Calculated properties

Formula; Symmetry; Theory; Remark; Heat of formation [eV atom⁻¹]; expt.
FeO; C2/m, no. 12; r²SCANh; -; -1.44; FeO (Fm-3m): formation enthalpy = -271.9 kJ/mol, or -1.409 eV/atom (298 K)
YPtCu4; F-43m, no. 216; DFT-r2SCAN; -; -0.41; -
Tl2BiGaTe4; I-42m; r²SCAN+rVV10; -; -0.33; -
B2 HfRu; Pm-3m, no. 221; PET-OMat-S (machine-learned potential); -; -0.79; formation enthalpy = -184 kJ/mol (by calorimetry)
Li2EuIn2Ge2; R-3m, no. 166; r²SCAN+rVV10; -; -0.48; -
CuBS2; I-42d, no. 122; DFT-HSE06; -; -0.46; -
CuPt3O6; Cmmm, no. 65; DFT-r2SCAN; -; -0.65; -
La2Se2S; P-3m1, no. 164; vdW-DF-cx; doubtful: it relaxed to a cell whose proportions differ from the given one's by over 8%; -2.07; -
spinel Tm2CdS4; -; DFT-r2SCAN; -; -1.97; -
CdZn2O3; I4/mmm, no. 139; SevenNet-l3i5 (machine-learned potential); -; -1.13; -
CaB2O3F2; P31m, no. 157; DFT-r2SCAN; -; -3.13; -
ZrNiGe half-Heusler; -; DFT-PBEsol; -; -0.84; -
SrPb3F8; R-3m; PBE0; -; -2.84; -
ScCuS2; P3m1; PET-MAD-S 1.6 (machine-learned potential); -; -1.53; -
TaNbAl2; Fm-3m, no. 225; PET-OMat-S (machine-learned potential); -; 0.02; -
Ba2ZrTiO6; Fm-3m, no. 225; r²SCAN+rVV10; -; -3.58; -